DFT results

We ran r2SCAN+rVV10 on AuSn2Se4 (Cc) and found that its plasma frequency ω_p is 2.60 eV, its rms Fermi velocity ⟨v_F²⟩^(1/2) is 5.29 ×10⁵ m/s, its ρ_0λ product is 38.5 ×10⁻¹⁶ Ω m², its minimum unscreened plasma frequency is 2.27 eV, its largest principal value of ω_p is 2.76 eV and its resistivity–mean free path product along the best axis is 34.7 ×10⁻¹⁶ Ω m². When the (100) surface of C4H5CdN2O4P (P2_1/c) (terminated by H (out of CHN), with CN (out of CHN) and C2H2 beneath) is calculated with r2SCAN+rVV10, the out-of-plane displacement of outer hydrogen atoms (positive away from the slab centre) is 0.08 Å. We ran HSE06 + SOC on the GaAs/GaP heterojunction grown on Al0.5Ga0.5P(001) and found that its barrier height for electrons going from GaAs to GaP is -0.00127 eV, its barrier height for holes going from GaAs to GaP is 0.705 eV, its calculated E_g(GaAs) is 1.48 eV and its calculated E_g(GaP) is 2.18 eV. When SiGeCl4 (Pmn2_1) (+2% equibiaxial strain in (100)) is calculated with DFT (LDA), the average volume per atom is 26 Å³/atom. When Cs3KMg2F9 (P-3m1) is calculated with DFT-HSE06, the highest F on-site moment magnitude within atom-centered spheres is 0.15 μB. When C16H12N2O5Zn (P21) is calculated with r2SCAN+rVV10, the electron band mass is 29.00 m_e. We ran DFT-HSE06 on CsCr(PO4)2 (P-3) and found that its highest Cr on-site moment magnitude within atom-centered spheres is 1.59 μB. When InAlB2P4 (Pmm2) is calculated with PET-OMat-S (machine-learned potential), the Debye temperature derived from elastic moduli is 522.9 K. We ran DFT-r2SCAN on V2MnRh3 (Cmmm) and found that its d(log moment)/d(log volume) is 1.58 and its bulk modulus under hydrostatic loading is 201 GPa. When BaAgBi (P6_3/mmc) is calculated with PET-OMAD-S (machine-learned potential), the average volume per atom is 32 Å³/atom. In the lab, it shows a volume of 32.17 Å³/atom (293 K, diffraction). When rhombohedral RbHoSe2(0001) deposited on tetragonal HfO2(001), coincidence cell 2 is calculated with r2SCAN+rVV10 with HSE06 band edges (remark: 4f levels left out), the barrier height for holes going from RbHoSe2 to HfO2 is 5.47 eV and the barrier height for electrons going from HfO2 to RbHoSe2 is 1.73 eV. We ran r2SCAN with HSE06 band edges on a K-site vacancy in K2UO4 (potassium uranate) (I4/mmm) (optimal growth conditions for forming the defect) and found that its formation energy in the +1 charge state with the Fermi level at the valence band maximum is 1.69 eV, its formation energy in the 0 charge state with the Fermi level at the valence band maximum is 2.02 eV and its formation energy in the -1 charge state with the Fermi level at the valence band maximum is 2.72 eV.